CsO3Cl (space group R3m), on the lattice of RbO3Cl by MS2 -> hole mass (harmonic mean over directions) 1.967 m_e
trigonal Al3NP2 (space group P3m1) by TPSS -> hole mass (harmonic mean over directions) 0.376 m_e
trigonal SnSi5C6 (space group P3m1), (0001) biaxial strain, ε = +2.25% by GFN1-xTB (tight binding) -> hole mass (harmonic mean over directions) 1.829 m_e, energy relative to the unstrained cell 17.23 meV/atom, mean in-plane stress, positive in tension 10.19 GPa
sphalerite-type CdTe by GGA-PBEsol -> hole mass (harmonic mean over directions) 0.136 m_e [experimental value: hole mass = 0.72 mₑ (of the heavy hole)]
orthorhombic ordered Ti0.5Hf0.5O2 (space group Cmmm), +1.6% (001) biaxial strain, out-of-plane dimension fixed by GLLB-SC -> hole mass (harmonic mean over directions) 2.643 m_e
cubic Rb2NaRhF6 (space group Fm-3m) by GGA-PBEsol -> hole mass (harmonic mean over directions) 6.943 m_e
monoclinic Mo4S6SeTe (space group Pm), under 2 GPa pressure by GFN1-xTB (tight binding) (remark: doubtful: it relaxed to a cell whose proportions differ from the given one's by over 8%) -> hole mass (harmonic mean over directions) 1.070 m_e
GeC4Si3 (space group P3m1) by revPBE -> hole mass (harmonic mean over directions) 0.614 m_e
orthorhombic Li2PdO2 (space group Immm), uniaxial strain ε = -2.25% along [010] by GGA-PBEsol (remark: doubtful) -> hole mass (harmonic mean over directions) 2.302 m_e
BPS4 (space group I-4) by GGA-PBE -> hole mass (harmonic mean over directions) 0.594 m_e
zinc-blende SiGe (space group F-43m), +1% biaxial strain in the (001) plane by GLLB-SC -> hole mass (harmonic mean over directions) 0.157 m_e
ceria (CeO2) (space group Fm-3m), +2.25% (001) biaxial strain, out-of-plane dimension fixed by GGA-PBEsol -> hole mass (harmonic mean over directions) 1.434 m_e, energy relative to the unstrained cell 17.26 meV/atom, mean in-plane stress, positive in tension 9.512 GPa